Simulation summary

Calculations on Co₂O(PO₄) in I4₁/amd with r2SCAN+U yield a mean atomic volume of 10.8 Å³/atom.

Calculations on Ru₂MnSn intermetallic in Fm3̄m with r²SCAN yield a mean atomic volume of 14.9 Å³/atom.

With r²SCAN, we obtain for magnesium indium arsenide (MgIn₂As₂) in P6₃/mmc a mean atomic volume of 24.8 Å³/atom.

With r²SCAN, we obtain for SbTe in Fm-3m a mean atomic volume of 31.2 Å³/atom.

With r²SCAN, we obtain for V₅Ni₂Rh₅ intermetallic in C2/m a mean atomic volume of 12.9 Å³/atom.

With HSE06+D3, we obtain for HfSi (hafnium monosilicide) in F4̄3m a mean atomic volume of 26.9 Å³/atom. In experiments on HfSi (Pnma), the volume is 16.97 Å³/atom (diffraction).

With r²SCAN, we obtain for LiLaMg₂ intermetallic in Cmcm a mean atomic volume of 26.2 Å³/atom.

With r2SCAN+U, we obtain for CuAuCrO5 in C2/m a mean atomic volume of 19.2 Å³/atom.

Calculations on B₂Al₅As₄Bi₃ in R3m with SCAN+rVV10 yield a mean atomic volume of 23.5 Å³/atom.

With rev-vdW-DF2, we obtain for Ge₃Sc₂Se₃Te₃ in R3m (+3.6% (0001) biaxial strain) a mean atomic volume of 27.1 Å³/atom.

With r2SCAN+U+rVV10, we obtain for MnGe₂Br₆ in C2/m a mean atomic volume of 28.4 Å³/atom.

Calculations on C15 CsBi₂ with vdW-DF-cx yield a mean atomic volume of 37.1 Å³/atom.

With r²SCAN, we obtain for tin silicide (Sn₃Si) in P4̄m2 a mean atomic volume of 31.1 Å³/atom.

Calculations on zirconium oxide (Zr₂O) in P3̄m1 with LDA yield a mean atomic volume of 15.4 Å³/atom.

Calculations on W₈Hg intermetallic in I4/mmm with r²SCAN yield a mean atomic volume of 16.4 Å³/atom.

Calculations on C4H5N3O5 in P-1 (-3.6% biaxial strain in the (001) plane) with rVV10 yield a mean atomic volume of 9.3 Å³/atom. Experimentally, unstrained C4H5N3O5 (P-1) has a volume of 9.84 Å³/atom (170 K, diffraction).